Laboratory data

compound	volume of the conventional unit cell (measured)
Al3Zr (I4/mmm, 16 atoms per cell, diffraction)	277.4 Å³, or 17.34 Å³ per atom
Ba2GdNbO6 (I4/m, Z = 2, diffraction)	306.6 Å³, or 15.33 Å³ per atom
C10H12Cl2CuN4O2 (P-1, Z = 1, 123 K, diffraction)	322.4 Å³, or 10.40 Å³ per atom
TiCdO3 (Pm-3m, 5 atoms per cell, diffraction)	52.73 Å³, or 10.55 Å³ per atom
K3Sb (DO18, P63/mmc, Z = 2)	338.4 Å³, or 42.30 Å³ per atom
Bi2Pt2O7 (Fd-3m, 88 atoms per cell, diffraction)	1115 Å³, or 12.68 Å³ per atom
Dy3Al2Ni6 (Im-3m, 44 atoms per cell, diffraction)	709.3 Å³, or 16.12 Å³ per atom
P (Cmce, 8 atoms per cell, 293 K, diffraction)	152.3 Å³, or 19.03 Å³ per atom
ErBr3 (FeCl3 type, R-3, hexagonal axes, 24 atoms per cell)	823 Å³, or 34.29 Å³ per atom
C9H10N2O2 (P1, Z = 2, 100 K, diffraction)	427.6 Å³, or 9.30 Å³ per atom
KTaO3 (perovskite, Pm-3m, 5 atoms per cell)	63.45 Å³, or 12.69 Å³ per atom
Mg4Ta2O9 (P-3c1, 30 atoms per cell, diffraction)	324.6 Å³, or 10.82 Å³ per atom
Ag13OsO6 (Fm-3c, Z = 8, diffraction)	2285 Å³, or 14.28 Å³ per atom
NaAl11O17 (β-alumina, P63/mmc, 58 atoms per cell)	610.6 Å³, or 10.53 Å³ per atom
LiFeHSO5 (P21/c, Z = 4, diffraction)	365.3 Å³, or 10.15 Å³ per atom
YFe2Al10 (Cmcm, Z = 4, 295 K, diffraction)	820.6 Å³, or 15.78 Å³ per atom